two-layer pseudowollastonite (monocalcium silicate) by G0W0@r²SCAN => calculated minimum direct gap minus fundamental gap from G0W0, excluding exciton binding 0.05 eV
aluminum orthoniobate (AlNbO<sub>4</sub>) (No. 63) by DFT-PBE => net magnetic moment μ 0.00 μB per atom
WMoC (No. 156) by DFT-PBEsol => electron-phonon resistivity at 300 K 11.9 uOhm cm
ruthenium oxide (RuO<sub>2</sub>) (No. 136), (001) biaxial strain, ε = +3% by DFT-PBE => density of states N(E) averaged over approximately E<sub>F</sub> ± 0.2 eV 0.765 states/eV per atom, E(ε) − E(0) 21.97 meV/atom, ⟨σ<sub>∥</sub>⟩ (tension positive) 10.03 GPa
TlLaMo<sub>2</sub>O<sub>8</sub> (No. 126) by DFT-r2SCAN => ρ 5.65 g/cm^3, energy relative to competing phases -21 meV/atom, E<sub>coh</sub> 5.78 eV per atom
LiBeN (No. 160) by r²SCAN+rVV10 => energy relative to competing phases 33 meV/atom
BiInSe<sub>3</sub> (No. 36) by r²SCAN+rVV10 => cell volume per atom 30.1 Å³/atom
cubic sodium tetraselenoantimonate (No. 217), (001) biaxial strain, ε = +1.5% by DFT-r2SCAN => calculated minimum direct energy gap 1.422 eV
NaCd(SCN)<sub>3</sub> (No. 176) by DD-r²SCANH with spin-orbit coupling => offset of the lowest direct gap above the band gap computed with DD-r²SCANH 0.06 eV
BaFeBO4 (P63) by r²SCAN+U => ρ 4.74 g/cm^3
KTlO<sub>2</sub> (No. 140) by r²SCAN+rVV10 => cell volume per atom 16.6 Å³/atom
BaCa<sub>2</sub>Tl (No. 82) by r²SCAN+rVV10 => enthalpy of formation -0.29 eV per atom
lithium gallium disulfide (LiGaS<sub>2</sub>) (No. 122) by DFT-PBEsol => ρ 2.97 g/cm^3 [expt.: LiGaS2 (Pna21): density = 2.94 g/cm³ (calculated X-ray density)]
CaCuN (No. 131) by DFT-r2SCAN => modulus of rigidity (G) 53 GPa, Young modulus 137 GPa
Chevrel-phase NaMo<sub>6</sub>Se<sub>8</sub>, wavelength: 555, thickness: 200 by PBEsol, from the optical spectrum => conduction-electron plasma energy 1.51 eV
europium oxysulfate (Eu<sub>2</sub>O<sub>2</sub>(SO<sub>4</sub>)) (No. 121) by DFT-PBEsol => Hubbard-I f-to-conduction-band excitation energy 8.5 eV
α-antimony(III) bromide by r²SCAN+D3 => enthalpy of formation -0.67 eV per atom [expt.: formation enthalpy = -260 kJ/mol (298 K)]
L10 CuNi (No. 123) by DFT (LDA) (remark: doubtful) => cell volume per atom 10.4 Å³/atom
MnTe (F-43m) by r²SCAN+rVV10 => ρ 4.91 g/cm^3, energy relative to competing phases 29 meV/atom, E<sub>coh</sub> 3.52 eV per atom [expt.: MnTe (P63/mmc): cohesive energy = 3.03 eV per atom (heats of formation); MnTe (α, NiAs type, P63/mmc): density = 6.08 g/cm³ (293 K, X-ray unit cell volume)]
Rb<sub>2</sub>Ni<sub>3</sub>Se<sub>4</sub> (No. 69) by r²SCAN+rVV10, averaged at 300 K => average effective mass of holes 1.48 mₑ
K<sub>2</sub>Tl<sub>8</sub>Se<sub>5</sub> (No. 1) by r²SCAN+rVV10 => calculated E<sub>gap</sub> 0.59 eV
α-germanium(II) telluride (No. 160), -1% strain applied along the [1-100] axis by DFT-r2SCAN => calculated E<sub>gap</sub> 0.49 eV [expt.: unstrained GeTe (distorted rock salt, R3m): band gap = 0.6 eV]
KInTe<sub>2</sub> (No. 140) by DD-r²SCANH with spin-orbit coupling => calculated E<sub>gap</sub> 1.91 eV
RbCoGe<sub>2</sub>O<sub>6</sub> (No. 146) by DFT-HSE06 => calculated E<sub>gap</sub> 5.00 eV
La<sub>2</sub>TaNbO<sub>8</sub> (No. 3), +1% strain applied along the [001] axis by PBE0 => calculated E<sub>gap</sub> 5.83 eV
ordered Cd<sub>0.5</sub>Hg<sub>0.5</sub>Te (No. 160) by PET-OMAD-S (machine-learned potential) => B<sub>0</sub> 39 GPa
defect chalcopyrite HgAl<sub>2</sub>Se<sub>4</sub> (No. 82) by r²SCAN+rVV10 => effective mass of the large electron polaron 0.222 mₑ, electron Fröhlich coupling constant α 0.75, electron Fröhlich polaron binding energy E<sub>pol</sub> 16.7 meV
BaLuNbO5 (Amm2) by DFT-HSE06 => calculated E<sub>gap</sub> 2.41 eV
NbAlN<sub>2</sub> (No. 156), at the lattice parameters of WAlN<sub>2</sub> by DFT-r2SCAN => density of states N(E) averaged over approximately E<sub>F</sub> ± 0.2 eV 0.428 states/eV per atom, mean magnitude of the group velocity on the Fermi surface 2.262 10⁵ m/s, unscreened plasma energy averaged over polarisation directions 2.445 eV, ħω_p,ab 2.455 eV, intraband plasma energy for polarisation parallel to the c axis 2.426 eV, directionally averaged resistivity–mean free path product 19.57 10⁻¹⁶ Ω m²
CaAl<sub>2</sub>C<sub>2</sub> (No. 164) by LAK => cell volume per atom 13.0 Å³/atom
elemental tantalum (Ta) (No. 229) by DFT-PBEsol => cell volume per atom 17.7 Å³/atom [expt.: volume = 18.06 Å³/atom (diffraction)]
NaBeSb (No. 194) by DFT-HSE06 => net magnetic moment μ 0.00 μB per atom